Simulation summary

## NSc₂Sn₂Ti₂ in I4/mmm
PBEsol+DMFT results
Sommerfeld coefficient: 14.931 mJ/(mol K²)

## Al₂Co₃Cu in P3m1, under 6 GPa
PBEsol+DMFT results
Sommerfeld coefficient: 40.164 mJ/(mol K²)

## Cd₂Ni₃Pt₃ in Pmmm
PBEsol+DMFT results
Sommerfeld coefficient: 77.448 mJ/(mol K²)

## Co₂NiPdPt₂ in P4mm
PBEsol+DMFT results
Sommerfeld coefficient: 108.84 mJ/(mol K²)

## Hf₃PdRu₂, (101) slab, around 12 Å thick, {310} surface in the parent cubic setting
PBEsol+DMFT results
Sommerfeld coefficient: 10.104 mJ/(mol K²)

## CdMn₈Ta₃ in P3m1
PBEsol+DMFT results
Sommerfeld coefficient: 43.01 mJ/(mol K²)

## CHfMn in P-62m, (0001)-plane biaxial strain: -2.4%
PBEsol+DMFT results
Sommerfeld coefficient: 8.676 mJ/(mol K²)

## AlCoCu₂ in C2/m
PBEsol+DMFT results
Sommerfeld coefficient: 12.176 mJ/(mol K²)

## FePtP in P4/nmm
PBEsol+DMFT results
Sommerfeld coefficient: 8.448 mJ/(mol K²)

## SnV2S5Te in P3m1, on the lattice of SnMo2S5Te
PBEsol+DMFT results
Sommerfeld coefficient: 39.222 mJ/(mol K²)

## AgF₆NiRb₂ in Fm-3m
PBEsol+DMFT results
Sommerfeld coefficient: 45.90 mJ/(mol K²)

## RuO2 in P42/mnm
PBEsol+DMFT results
Sommerfeld coefficient: 14.559 mJ/(mol K²)
lab value: Sommerfeld coefficient 5.13 mJ/(mol K²) (from 1.1 to 10 K, from the heat capacity, on a single crystal)